DFT results

## CaPt3 [Pm-3m]
DFT (r2SCAN) results
calculated band gap: 0.00 eV

## hexagonal LuScH2Br4 [P-6m2], 1 + 1 superlattice
DFT-LDA results
calculated band gap: 2.54 eV

## orthorhombic K2Zn5As4 [Cmcm]
hybrid DFT (HSE06) results
calculated band gap: 1.13 eV

## AgZnGaTe3 [Cm]
hybrid DFT (HSE06) results
calculated band gap: 0.93 eV

## K2OsBr6 [C2/m]
HSE12 results
calculated band gap: 1.81 eV

## monoclinic Sr2Ni2SnSi3 [Cm], -0.75% uniaxial strain along [100]
hybrid DFT (HSE06) results
calculated band gap: 0.00 eV

## orthorhombic Tb2SeS2 [Pnma]
HSEsol results
remark: 4f levels left out
calculated band gap: 1.02 eV

## (0 0 1)-oriented monoclinic KGaSe2 surface [C2/c], 21.4 Å film
DFT-LDA results
calculated band gap: 2.25 eV

## hexagonal Y6Ga2Al [P-62m]
hybrid DFT (HSE06) results
calculated band gap: 0.00 eV

## cubic Mg2Si [Fm-3m], +2% uniaxial strain along [111]
hybrid DFT (HSE06) results
calculated band gap: 0.51 eV
observed: unstrained Mg2Si (antifluorite, Fm-3m): band gap 0.77 eV (0 K)

## monoclinic Ag2Sn3Se8 [C2/m]
hybrid DFT (HSE06) results
calculated band gap: 0.00 eV

## tetragonal Rb2VBr2I4 [I4/mmm]
DFT (PBEsol) results
calculated band gap: 0.00 eV

## rhombohedral BaTa4O11 [R32]
hybrid DFT (HSE06) results
calculated band gap: 4.82 eV

## Rb2NaGaI4 [P2/m]
hybrid DFT (HSE06) results
calculated band gap: 3.76 eV

## ScAl3N4 [Pm]
r2SCANh results
calculated band gap: 4.88 eV

## hexagonal SrAuP [P-6m2]
hybrid DFT (HSE06) results
calculated band gap: 0.00 eV

## triclinic C8H8N2O4S2 [P-1]
hybrid DFT (HSE06) results
calculated band gap: 5.19 eV

## tetragonal NdTe2 [P4/nmm]
DFT (PBE) results
remark: 4f levels left out
calculated band gap: 0.00 eV
observed: band gap 0.48 eV

## tetragonal Na6CdO4 [P42/nmc]
hybrid DFT (HSE06) results
calculated band gap: 2.83 eV

## Nb5Cr [Cmmm]
HSEsol results
calculated band gap: 0.00 eV

## Sr2BiInO6 [P21/c]
hybrid DFT (HSE06) results
calculated band gap: 2.20 eV

## tetragonal Mg3IrAu2 [P4/mmm]
hybrid DFT (HSE06) results
calculated band gap: 0.00 eV

## rhombohedral Na4NiIn3O8 [R-3m]
hybrid DFT (HSE06) results
calculated band gap: 0.00 eV

## tetragonal Sc2IO6 [P42/mnm]
DFT (r2SCAN) results
calculated band gap: 0.00 eV

## Y4NBr2Cl3 [C2/m]
hybrid DFT (HSE06) results
calculated band gap: 0.00 eV

## trigonal SrVTeO6 [P-31c]
hybrid DFT (HSE06) results
calculated band gap: 3.05 eV

## BaCd2AgZn [Fmm2]
HISS results
calculated band gap: 0.00 eV

## rhombohedral BaSrI2Cl2 [R3m]
hybrid DFT (HSE06) results
calculated band gap: 5.47 eV

## PbNd2Si2Se8 [Cc]
hybrid DFT (HSE06) results
remark: 4f levels left out
calculated band gap: 2.43 eV

## trigonal Ti3B16O6N16 [P-3]
hybrid DFT (HSE06) results
calculated band gap: 1.88 eV

## monoclinic ordered GaP0.6As0.4 [Cm], at 2 GPa
hybrid DFT (HSE06) results
calculated band gap: 2.06 eV
observed: GaP0.6As0.4 (alloy, F-43m) at ambient pressure: band gap 2.1 eV (300 K)

## orthorhombic FeIr5 [Cmmm]
DFT (r2SCAN) results
calculated band gap: 0.00 eV